With r²SCAN+rVV10, we obtain for trigonal RbZnScCl6 (P-31c) a V/N of 29 Å³ per atom.
With MACE-MPA-0 (machine-learned potential), we obtain for Rb2CdBr4 (I4/mmm) a V/N of 39 Å³ per atom.
With PET-OMat-S (machine-learned potential), we obtain for Sr2MgIn2 (P4/mbm) a V/N of 34 Å³ per atom.
With DFT (r2SCAN), we obtain for tetragonal PtCd (P4/nmm) a V/N of 18 Å³ per atom.
With r²SCAN+rVV10, we obtain for orthorhombic MoNi3As3 (Amm2) a V/N of 14 Å³ per atom.
Calculations on monoclinic ordered ScI1.5Br0.5 (C2/m) with r²SCAN+rVV10 yield a V/N of 32 Å³ per atom.
Calculations on rhombohedral La8As3Se5 (R-3m) with r²SCAN+rVV10 yield a V/N of 29 Å³ per atom.
Calculations on tetragonal LaY2Mg (P4/mmm) with DFT (r2SCAN) yield a V/N of 32 Å³ per atom.
Calculations on CaCuF4 (I4/mcm) with r²SCAN+U yield a V/N of 12 Å³ per atom. Experiment gives CaCuF4 (I4/mcm) a volume of 12.43 Å³/atom (diffraction).
Calculations on cubic Ta6Mn23 (Fm-3m) with DFT (r2SCAN) yield a V/N of 14 Å³ per atom.
With r²SCAN+rVV10, we obtain for monoclinic Rb3Ce2InSe6 (C2/m) a V/N of 32 Å³ per atom.
Calculations on Ba4PBr5 (Immm) with DFT-PBEsol yield a V/N of 39 Å³ per atom.
Calculations on orthorhombic InGa2AsPSb (Pmn21) (2 + 2 superlattice) with PET-MAD-S 1.6 (machine-learned potential) yield a V/N of 25 Å³ per atom.
Calculations on InNb3O8 (P21/m) with DFT (r2SCAN) yield a V/N of 16 Å³ per atom.
With DFT (r2SCAN), we obtain for Rb3TlCd2F9 (P-3m1) a V/N of 18 Å³ per atom.
With r²SCAN+rVV10, we obtain for tetragonal Sr2Ca2Sb2S (I4/mmm) a V/N of 33 Å³ per atom.
With r²SCAN+rVV10, we obtain for trigonal CaSb4Te7 (P-3m1) a V/N of 33 Å³ per atom.
Calculations on cubic holmium dodecaboride (Fm-3m) with DFT (r2SCAN) yield a V/N of 8 Å³ per atom.
Calculations on tetragonal ordered Mg0.5Cd0.5Te (P-4m2) with PET-OMAD-S+D3(BJ) (machine-learned potential) yield a V/N of 33 Å³ per atom.
With r²SCAN+D3(BJ), we obtain for tetragonal NOClF4 (I4cm) a V/N of 14 Å³ per atom.
Calculations on tetragonal La2NiSnO6 (P4/mmm) (at 1.5 GPa) with DFT-PBEsol (remark: doubtful) yield a V/N of 12 Å³ per atom.
Calculations on tetragonal SrRu2P2 (I4/mmm) with DFT (r2SCAN) yield a V/N of 18 Å³ per atom.
With DFT (r2SCAN), we obtain for rhombohedral TlMnSe2 (R-3m) a V/N of 24 Å³ per atom.
Calculations on orthorhombic CN (Pnnm) (+1% uniaxial strain along [010]) with hybrid DFT (HSE06) yield a V/N of 6 Å³ per atom.